Computed values

Na3TiV3O8 in C2/m was studied in r2SCAN+U, where its V/N equals 11 Å^3/atom.
Ho on Ag's site in AgInTe2 in I-42d (in the growth that favours it most) was studied in r2SCAN+rVV10 with HSE06 band edges (remark: further charges may be stable), where its formation energy at the VBM for charge state +2 equals 0.71 eV, its formation energy at the VBM for charge state +1 equals 1.67 eV and its formation energy at the VBM for charge state 0 equals 2.65 eV.
Within DD-RSH-CAM, an antimony-for-tin substitution (Sb$_{\mathrm{Sn}}$) in olivine-type SnMg$_{2}$S$_{4}$ is found to have an E(+/0) - E$_{VBM}$ of 2.57 eV, an E$_{CBM}$ - E(+/0) of 1.31 eV, an E(0/−) - E$_{VBM}$ of 2.73 eV and an E$_{CBM}$ - E(0/−) of 1.16 eV.
GaLiSi$_{2}$O$_{6}$ clinopyroxene in #15 was studied in r2SCAN+rVV10, where its bulk modulus B$_{0}$ equals 134 GPa.
Within HSE06, tetragonal Pa$_{4}$SrO$_{10}$ in #139 is found to have a theoretical energy band gap of 0.0 eV.
ThTl3 in Pm-3m was studied in PBEsol with the coupling to phonons, where its linear specific heat coefficient equals 7.90 mJ/(mol K²).
A (11$\bar{2}$0) slab of rhombohedral Pt$_{4}$La$_{3}$ in #148 (top layer a half layer of Pt, then La) was studied in r²SCAN, where its workfunction equals 3.4 eV.
Within r2SCAN+U, triclinic Mn$_{3}$Fe$_{2}$SnP$_{6}$O$_{24}$ in #1 is found to have a theoretical energy band gap of 0.6 eV.
orthorhombic Ni$_{3}$Er$_{2}$B$_{6}$ in #65 was studied in r²SCAN, where its V/N equals 10 Å^3/atom. When it is measured, the volume is 10.46 Å³/atom (diffraction).
Within r2SCAN+rVV10, K5Se3 in I4/m is found to have a c-axis electron effective mass of 0.15 m0.
MgVO3 in P-1 was studied in r2SCAN+U, where its V/N equals 10 Å^3/atom. In experiments on MgVO3 (Cmmm), the volume is 13.88 Å³/atom (diffraction).
A disordered solid solution of LaLu$_{x}$Sc$_{1-x}$O$_{3}$ (x = 0.125) in #62 was studied in HSE06, where its band gap from the valence band maximum to the conduction band edge near k = (0.05, 0.04, 0.25) equals 5.97 eV and its energy gap to the conduction band edge at the zone-boundary point k = (0.5, 0, 0.5) equals 6.26 eV.
Se vacancy in MgGa2Se2S2 in R-3m was studied in r2SCAN+rVV10 with HSE06 band edges (remark: further charges may be stable), where its unpaired electron count at charge +2 equals 0.00, its unpaired electron count at charge 0 equals 0.00, its unpaired electron count at charge -1 equals 1 and its unpaired electron count at charge -2 equals 0.00.
orthorhombic Sn$_{2}$CaO$_{3}$ in #62 (for T = 300 K) was studied in r2SCAN+rVV10, where its phonon frequency at which cumulative κ$_{lat}$ reaches 50% of the total equals 37 cm-1 and its phonon frequency at which cumulative κ$_{lat}$ reaches 90% of the total equals 131 cm-1.
AlWReO8 in P3m1 was studied in r2SCAN+SOC, where its spin splitting of the valence band equals 0.00 meV, its CB spin splitting equals 82 meV and its CB spin-splitting coefficient α equals 0.32 eV Å.
ZrPd2Zn3 in P4mm was studied in r²SCAN, where its real relative permittivity (n² − k²) at 633 nm equals -6.8 and its imaginary part of the relative permittivity at 633 nm equals 12.
rhombohedral Cr$_{6}$SrS$_{8}$ in #148 was studied in r²SCAN, where its V/N equals 19 Å^3/atom.
triclinic V$_{6}$O$_{5}$F$_{19}$ in #1 was studied in r2SCAN+U+rVV10, where its density equals 3.48 g cm⁻³.
monoclinic Pt$_{3}$NiGe$_{4}$ in #6 was studied in r²SCAN, where its imaginary dielectric function ε$_{2}$ (interband only) at 3 eV equals 16 and its imaginary dielectric function ε$_{2}$ (interband only) at 5 eV equals 11.
Within r2SCAN+rVV10 with HSE06 band edges, Pnma Sb2S3(100) on P-4m2 AlInP2(100) [zincblende (110)] is found to have a valence band offset ΔE$_{v}$ (positive if lower in AlInP$_{2}$) of 0.0620 eV and a conduction band offset ΔE$_{c}$ (positive if lower in AlInP$_{2}$) of -0.340 eV.
cubic AuFr$_{2}$SbCl$_{6}$ in #225 was studied in r2SCAN+rVV10, where its E above hull equals 86 meV atom⁻¹, its density equals 5.38 g cm⁻³ and its ΔE$_{f}$ with SOC equals -1.410 eV atom⁻¹.
orthorhombic MgGe$_{2}$O$_{5}$ in #63 was studied in rigid-ion Morse (force field), where its lowest optical phonon frequency at Γ (imaginary shown as negative) equals 104.4 cm-1.
cubic aluminum antimonide (AlSb) in #216 (+2% [110] uniaxial strain) was studied in LDA, where its theoretical energy band gap equals 1.0 eV. In experiments on unstrained AlSb (zincblende, F-43m), the band gap is 1.6 eV (0 K).
Within r²SCAN, orthorhombic Ni$_{6}$Sr$_{3}$As$_{2}$P$_{4}$ in #71 is found to have a Fermi-level DOS projected onto Sr 4d orbitals (per eV per Sr atom) of 0.37, a Fermi-level DOS projected onto Ni 3d orbitals (per eV per Ni atom) of 0.72, a Fermi-level DOS projected onto As 4s orbitals (per eV per As atom) of 0.039, a Fermi-level DOS projected onto As 4p orbitals (per eV per As atom) of 0.46 and a Fermi-level DOS projected onto P 3p orbitals (per eV per P atom) of 0.51.